Ra4OF6 (101) in P4_2/nmc was studied in r2SCAN, where its specific surface energy equals 0.40 J m-2.
Ba3Sr2In4 in P-3m1 was studied in optPBE-vdW (remark: doubtful: it includes the strain energy of another functional's geometry), where its enthalpy of formation equals -0.42 eV atom⁻¹.
Bi vacancy in Bi7Ta3O18 in C2/m (site 8j at 0.15 0.25 0.34, in the growth that favours it most) was studied in r2SCAN with HSE06 band edges, where its formation energy in the +1 charge state with the Fermi level at the valence band maximum equals 3.01 eV and its formation energy in the -3 charge state with the Fermi level at the valence band maximum equals 5.33 eV.
Within MS-B86bl, ZrSnTe4 in Cmc21 (remark: doubtful: the gap is so narrow that the bands may be inverted) is found to have an effective mass of electrons of 0.33 m0.
BaCrP2O7 in P-1 was studied in r2SCAN+U, where its elastic modulus c11 equals 205 GPa, its elastic modulus c12 equals 37.4 GPa, its elastic modulus c13 equals 53.3 GPa, its elastic modulus c22 equals 72.3 GPa, its elastic modulus c23 equals 27.4 GPa and its elastic modulus c33 equals 142 GPa.
Within r2SCAN, the ZrH/ZnO (000-1) interface is found to have an interfacial energy σ of -4.97 J m-2.
Within r2SCAN, YVO3 in Pnma is found to have a cell volume per atom of 11.2 Å³/atom. As measured, it has a volume of 11.14 Å³/atom (diffraction).
Within r2SCAN+rVV10, Zn2InAsSe2 in P3m1 is found to have a bulk modulus B0 of 63 GPa.
Y2MoRu3 in R-3m was studied in r2SCAN, where its site-resolved magnetic moment (Y) equals -0.03 μB, its site-resolved magnetic moment (Mo) equals -0.04 μB and its site-resolved magnetic moment (Ru) equals 0.31 μB.
Within r2SCAN+rVV10, CsP15 in P-1 is found to have a dNN(P–P) of 2.14 Å and a minimum cesium–phosphorus bond distance d_min of 3.60 Å.
HfIn2Ga in I4/mmm was studied in r2SCAN, where its minimum hafnium–gallium bond distance d_min equals 2.89 Å and its dNN(In–In) equals 2.89 Å.
A praseodymium substitutional on copper in CuTiPSe5 in P-1 (Wyckoff position 2i (0.04, 0.35, 0.37)) was studied in r2SCAN+rVV10 with HSE06 band edges (remark: further charges may be stable; 4f levels left out), where its transition level ε(2+/+) measured from the VBM equals 0.18 eV and its transition level ε(2+/+) measured down from the CBM equals 0.76 eV.